Calculated properties

Within r²SCAN, ZrTi2PdN [P4/mmm] is found to have a volume of 15 Å³/atom.
Within GGA-PBEsol, a (10-17) slab of silver thiogallate (AgGaS2) [R-3m] (remark: perhaps lowered by a distortion) is found to have a surface energy of 0.3 J/m2.
c-indium(III) oxide was studied in HSEsol, where its static permittivity equals 10.
CaCdF4 [P4/mmm] was studied in r²SCAN, where its mean Bader charge (Ca) equals 1.69 e, its mean Bader charge (Cd) equals 1.53 e and its mean Bader charge (F) equals -0.81 e.
Mobile holes (h⁺) in NaBaBO3 [C2/m] was studied in r2SCAN with spin–orbit coupling (remark: The holes are so heavy that they may hop rather than move in bands, which the calculation assumes), where its Seebeck coefficient at 300 K (doping 1e+18 per cm³) equals 719 μV/K, its Seebeck coefficient at 300 K (doping 1e+19 per cm³) equals 520 μV/K, its Seebeck coefficient at 300 K (doping 1e+20 per cm³) equals 324 μV/K and its Seebeck coefficient at 300 K (doping 1e+21 per cm³) equals 145 μV/K.
Within r2SCAN+DMFT at 600 K, MnTiO3 [R3c] is found to have a magnetic ions' share of the states at the poorer edge of the gap by DMFT, taken as 0 if there is no gap or a wide band sets it of 0.00 %.
Ag2CuAl [P4mm] was studied in r²SCAN, where its mean Bader charge (Ag) equals -0.30 e, its mean Bader charge (Cu) equals -0.79 e and its mean Bader charge (Al) equals 1.39 e.
SrIr2In5 [Immm] was studied in r²SCAN, where its net moment equals 0.0 μB/atom.
Within HISS, TaCo2 [Fd-3m] is found to have a net moment of 0.8 μB/atom.
CoPt3Ni2Si3 [Imm2] was studied in HISS, where its computed band gap equals 0.0 eV.
BiCuIrO6 [Pc] was studied in r2SCAN+U, where its mean Bader basin volume (Bi) equals 13.6 Å³, its mean Bader basin volume (Cu) equals 8.8 Å³, its mean Bader basin volume (Ir) equals 11.2 Å³ and its mean Bader basin volume (O) equals 12.0 Å³.
Within r²SCAN, RbCuPu2S4 [Cmcm] is found to have a quadrupole coupling size (Cu) of 10.4 MHz and a highest NQR line (Cu) of 5.52 MHz.
Substitutional Co on the Zn site in ordered ZnGe0.5Si0.5N2 [P2_1] (2a site at x = 0.08, y = 0, z = 0.37, in equilibrium with the competing phases the host would decompose into) was studied in r2SCAN with HSE06 band edges, where its formation energy with Fermi level in mid gap equals 1.71 eV.
In the lab, undoped AgAlO2 (R-3m) shows an optical gap of 3.6 eV (powder, diffuse reflectance). Substitutional Ni on the Al site in delafossite silver aluminate [R-3m] (1/7 substitution) was studied in r²SCAN, where its computed widest gap near the Fermi level equals 1.325 eV and its computed gap between filled and empty levels equals 0.000 eV.
thiospinel CuIr2S4 was studied in r²SCAN, where its superconducting gap equals 0.35 meV, its gap spread equals 27 %, its London penetration depth equals 110 nm, its coherence length equals 97 nm, its Sommerfeld coefficient with phonon enhancement equals 13 mJ/(K² mol of formula units) and its states of both spins at Fermi level equals 0.50 per eV per atom.
ordered CdGeAs1.5P0.5 [C2] was studied in HSE06 with spin–orbit coupling, where its undoped conductivity over relaxation time (best conducting, 600 K) equals 0.00077 ×10¹⁸ per Ω m s, its undoped conductivity over relaxation time (best conducting, 900 K) equals 0.023 ×10¹⁸ per Ω m s, its undoped conductivity over relaxation time (second, 600 K) equals 0.00062 ×10¹⁸ per Ω m s, its undoped conductivity over relaxation time (second, 900 K) equals 0.019 ×10¹⁸ per Ω m s, its undoped conductivity over relaxation time (third, 600 K) equals 0.00060 ×10¹⁸ per Ω m s and its undoped conductivity over relaxation time (third, 900 K) equals 0.019 ×10¹⁸ per Ω m s.